DFT results

At the r2SCAN+rVV10 level, AgCuIn2Te4 (I-42m) shows an average volume per atom of 31.5 Å³/atom.

According to r²SCAN, TaV4W5 intermetallic (P4/mmm) has an average volume per atom of 14.9 Å³/atom.

At the PBEsol level, TaCoAg intermetallic (Cmcm) (uniaxial strain ∥ [010]: +1.6%) shows an average volume per atom of 15.0 Å³/atom.

At the r²SCAN level, K6HF5 (C2/m) shows an average volume per atom of 19.2 Å³/atom.

According to r²SCAN, V2WGe6 (vanadium tungsten germanide) (C222) has an average volume per atom of 14.7 Å³/atom.

According to r²SCAN, Y4As3S (I4/mmm) has an average volume per atom of 23.8 Å³/atom.

According to r²SCAN, praseodymium orthoaluminate (PrAlO3) (Pm-3m) has an average volume per atom of 10.7 Å³/atom. As measured, PrAlO3 (R-3c) has a volume of 10.78 Å³/atom (diffraction).

According to r2SCAN+rVV10, Rb2TeI4 (I4/mmm) has an average volume per atom of 45.8 Å³/atom.

At the r2SCANh level, Zn2In2S5 (zinc indium sulfide) (R3m) shows an average volume per atom of 22.1 Å³/atom. As measured, it has a volume of 22.00 Å³/atom (diffraction).

According to r²SCAN, SrAg12 (I4/mmm) has an average volume per atom of 19.4 Å³/atom.

At the PET-OMat-S (machine-learned potential) level, Nb2RuIrO8 (niobium ruthenium iridium oxide) (Imm2) shows an average volume per atom of 11.6 Å³/atom.

According to LDA, Pb3MgSe2Te2 (R3m) (+1% biaxial strain in the (10-10) plane) has an average volume per atom of 28.5 Å³/atom.